rSCAN run on alpha-MnSe in Fm-3m (remark: not the ground state) finished: electronic density of states near the Fermi level (within about 0.4 eV) = 0.147 states/eV per atom, spin polarization near the Fermi level = 49.49 %, maximum site-projected spin moment = 4.500 μ_B
HSE06 run on tetragonal Sb2CrO2S3 in I4/mmm, ISPIN = 1 finished: electronic density of states near the Fermi level (within about 0.4 eV) = 0.286 states/eV per atom
r²SCAN run on cubic Fr2CuF6 (francium copper fluoride) in Fm-3m, neutral O_i, supercell size: 36 atoms (remark: doubtful: the cells may differ in a second way, such as a distortion that only some of them made, so their differences needn't come from the stated change) finished: electronic density of states near the Fermi level (within about 0.4 eV) = 0.267 states/eV per atom
optPBE-vdW run on orthorhombic MoW3Ir2Ni2 intermetallic in Fmm2 finished: electronic density of states near the Fermi level (within about 0.4 eV) = 0.738 states/eV per atom, excess enthalpy over a mechanical mixture of Pmmm Mo2IrNi and Pmmm W2IrNi = -1.988 meV/atom
r²SCAN+D3(BJ) run on hexagonal Sb2Te in P-3m1, Ga_Sb (site 2 of 3), 1-in-24 replacement finished: electronic density of states near the Fermi level (within about 0.4 eV) = 0.201 states/eV per atom
TM run on cubic Ni in Fm-3m finished: electronic density of states near the Fermi level (within about 0.4 eV) = 1.317 states/eV per atom, spin polarization near the Fermi level = -72.22 %, maximum site-projected spin moment = 0.686 μ_B [expt.: ordered moment = 0.62 μB (for Ni, neutron scattering)]
PBEsol run on orthorhombic Hf2TiZr6Ag3 intermetallic in Cmmm finished: electronic density of states near the Fermi level (within about 0.4 eV) = 0.848 states/eV per atom
mBEEF run on tetragonal Ta2MoCo6Al3 intermetallic in P4/mmm finished: electronic density of states near the Fermi level (within about 0.4 eV) = 0.574 states/eV per atom
r²SCAN run on orthorhombic BaCa2Zn11 intermetallic in Immm, [001]–[100] shear strain: +3.38% finished: electronic density of states near the Fermi level (within about 0.4 eV) = 0.332 states/eV per atom, E(ε) − E(0) = 1.607 meV/atom, τ_shear = 0.789 GPa
PBEsol run on VCrFe10Pd4 in Cmmm (remark: doubtful) finished: electronic density of states near the Fermi level (within about 0.4 eV) = 0.981 states/eV per atom, spin polarization near the Fermi level = -42.16 %, Hill-averaged shear modulus GH = 74.17 GPa, polycrystalline Young's modulus (Hill) = 197.8 GPa, frequency of the highest optical mode at Γ in the computed cell = 315.3 cm-1, maximum site-projected spin moment = 2.342 μ_B
r²SCAN run on Pd3Bi2S2 in I213 finished: electronic density of states near the Fermi level (within about 0.4 eV) = 0.255 states/eV per atom
AM05 run on trigonal Cd3HfRh8 intermetallic in P3m1 finished: electronic density of states near the Fermi level (within about 0.4 eV) = 0.765 states/eV per atom
r²SCAN run on C15b SnCu4Mg, Sb_Sn, 1-in-4 replacement finished: electronic density of states near the Fermi level (within about 0.4 eV) = 0.137 states/eV per atom
OFR2 run on trigonal Ta6S11Br in P31m, dopants close together finished: electronic density of states near the Fermi level (within about 0.4 eV) = 0.540 states/eV per atom
SCAN+rVV10 run on trigonal W3TaSSe7 in P3m1, under uniaxial strain of -1% in the [11-20] direction finished: electronic density of states near the Fermi level (within about 0.4 eV) = 0.202 states/eV per atom
rMS-RPBEl run on Hf2Ta2V3C7 in R-3m finished: electronic density of states near the Fermi level (within about 0.4 eV) = 0.412 states/eV per atom
PBEsol run on tetragonal MnFe3Se4 (manganese iron selenide) in P-42m finished: electronic density of states near the Fermi level (within about 0.4 eV) = 0.968 states/eV per atom, spin polarization near the Fermi level = -27.69 %, maximum site-projected spin moment = 2.284 μ_B
AM05 run on cubic RhCoAl2 intermetallic in Fm-3m, Ru_Co, 1-in-8 replacement finished: electronic density of states near the Fermi level (within about 0.4 eV) = 0.344 states/eV per atom
HSE06 run on AuZn in P4/nmm, on the lattice of AuAl finished: electronic density of states near the Fermi level (within about 0.4 eV) = 0.297 states/eV per atom
HSE06 run on L10 CuAu finished: electronic density of states near the Fermi level (within about 0.4 eV) = 0.229 states/eV per atom
r²SCAN+rVV10 run on triclinic W4NiIr5Co6 intermetallic in P1, dopants close together finished: electronic density of states near the Fermi level (within about 0.4 eV) = 0.569 states/eV per atom, spin polarization near the Fermi level = 6.54 %, net magnetic moment of the simulation cell (spin only) = 12.58 μ_B, maximum site-projected spin moment = 1.462 μ_B
LDA run on rhombohedral Cd5Sn3Se8 (cadmium tin selenide) in R-3m, biaxial ε∥ = -3%, (0001) plane finished: electronic density of states near the Fermi level (within about 0.4 eV) = 0.147 states/eV per atom, E(ε) − E(0) = 13.44 meV/atom, direction-averaged in-plane stress σip (positive for tension) = -3.150 GPa
LDA run on tetragonal PtAuCuIn intermetallic in I-4m2, Fe_Pt, 1-in-8 replacement finished: electronic density of states near the Fermi level (within about 0.4 eV) = 0.376 states/eV per atom, spin polarization near the Fermi level = -14.17 %, maximum site-projected spin moment = 2.533 μ_B
PBEsol run on rhombohedral RuCu3O6 (ruthenium copper oxide) in R-3, Rh_Ru (site 1 of 2), 1-in-4 replacement finished: electronic density of states near the Fermi level (within about 0.4 eV) = 0.637 states/eV per atom, spin polarization near the Fermi level = 5.94 %, net magnetic moment of the simulation cell (spin only) = 2.977 μ_B, maximum site-projected spin moment = 0.660 μ_B